r2SCAN predicts that the PtCu3 (0001) surface (space group P63/mmc, hexagonal) (6.3 Å thick) has a N(E) within ~0.2 eV of E_F of 0.380 states/eV per atom. r2SCAN+rVV10 with HSE06 band edges gives a Tb substitutional on Mg in ordered MgTe0.75S0.25 (space group Pmn21, orthorhombic) (Wyckoff position 4b at (0.23, 0.68, 0.0), most favourable chemical potential limit for the defect) (remark: further charges may be stable) a ΔH_f (E_F = E_VBM + E_g/2) of 0.55 eV. r2SCAN+rVV10 shifted to the HSE06 gap predicts that Cs2TiI4Cl2 (space group C2/m) has an index of refraction at 44° to the a-axis for a wavelength of 589 nm of 2.30, a refractive index at 589 nm at 36° to the c axis of 2.71 and a n_b(589 nm) of 4.47. r2SCAN predicts that Np2Rh2Al (space group P4/mbm, tetragonal) has a total magnetic moment per atom of 1.38 Bohr magnetons per atom. r2SCAN+rVV10 predicts that amorphous Hf0.36Ta0.33Si0.31O2.17 (remark: a learned potential made the glass) has a k_min(300 K) in the Cahill-Pohl model of 0.81 W/m-K, a high-temperature limit of the Cahill-Pohl minimum thermal conductivity of 0.88 W/m-K, a P-wave velocity V_P of 4.27 km/s and a shear wave velocity of 2.36 km/s. r2SCAN gives Zr4CuZn (space group P4/mmm, tetragonal) an electric field gradient V_zz at Cu of -3.22 ×10²¹ V/m², an asymmetry parameter η of the Cu EFG tensor of 0.00, a size of the Cu NMR quadrupolar coupling C_Q of 17.1 MHz, a highest pure quadrupole resonance frequency of copper of 8.56 MHz, an electric field gradient V_zz at Zn of -0.82 ×10²¹ V/m² and an asymmetry parameter η of the Zn EFG tensor of 0.00. r2SCAN predicts that Heusler Co2TaGa has a shear elastic modulus of 107 GPa and a Young's modulus of 276 GPa. r2SCAN+rVV10 gives LaPdSb (space group P63/mmc) an electric field gradient V_zz at La of -0.38 ×10²¹ V/m², an asymmetry parameter η of the La EFG tensor of 0.00, a size of the La NMR quadrupolar coupling C_Q of 1.91 MHz, a highest pure quadrupole resonance frequency of lanthanum of 0.409 MHz, an electric field gradient V_zz at Sb of -9.43 ×10²¹ V/m² and an asymmetry parameter η of the Sb EFG tensor of 0.00. r2SCAN predicts that the Li4PdGeTe (0001) surface (space group R3m, rhombohedral) has an E_surf of 0.15 J/m^2. HSEsol gives YAG (Y3Al5O12) (space group Ia-3d) a polycrystalline shear modulus G of 116 GPa, an E_iso of 291 GPa, a polycrystalline Poisson's ratio ν of 0.252, an elastic stiffness constant C11 of 349 GPa, an elastic stiffness constant C12 of 119 GPa and an elastic stiffness constant C13 of 119 GPa. Experimentally, it has a shear modulus of 115.7 GPa (ceramic), a Young's modulus of 282 GPa (garnet, single crystal), a Poisson's ratio of 0.25 (single crystal, 295 K, from measured single-crystal elastic constants), a C11 of 333.5 GPa (garnet) and a C12 of 106.4 GPa (single crystal). r2SCAN gives Pd2In (space group Pnma, orthorhombic) a vib. free energy (50 K) of 22 meV per atom, a vib. free energy (100 K) of 17 meV per atom, a vib. free energy (200 K) of -8 meV per atom, a vib. free energy (298 K) of -44 meV per atom, a vib. free energy (600 K) of -199 meV per atom and a vib. free energy (1000 K) of -465 meV per atom. r2SCAN gives WFe2Ir (space group P4/mmm, tetragonal) an unscreened Drude plasma frequency ħω_p of 5.39 eV, a smallest principal value of unscreened ħω_p of 5.19 eV, a lowest volume plasmon energy E_p of 15.78 eV, a quasi-static Q_LSPR (−ε_1/ε_2) at 633 nm of 0.00, a solar absorptance α_s (opaque) of 35 % and a luminous transmittance of a 10 nm thick film of 12 %. r2SCAN gives NiZnGe (space group P4/nmm, tetragonal) an ε_2^inter(0.5 eV) of 39, an ε_2^inter(0.75 eV) of 33, an ε_2^inter(1 eV) of 25, an ε_2^inter(1.25 eV) of 15, an ε_2^inter(1.5 eV) of 12 and an ε_2^inter(2 eV) of 13. EAM (force field) predicts that Ta2MoAu (space group Fm-3m, cubic) has a VRH shear modulus G of 49.99 GPa, an E_Hill of 138.1 GPa, an elastic stiffness constant C11 of 231.7 GPa, an elastic stiffness constant C12 of 175.2 GPa, an elastic stiffness constant C44 of 73.22 GPa and a Poisson's ratio from the Hill-averaged bulk and shear moduli of 0.381. HSE06 predicts that Ti3VO6 (space group R3, rhombohedral) (remark: doubtful) has a calculated bandgap of 1.10 eV. r2SCAN with HSE06 band edges gives a Mg substitutional on In in InGaO3 (space group R-3, rhombohedral) a photoluminescence linewidth at 300 K for recombination of a conduction-band electron with the defect in charge state 0 of 0.70 eV.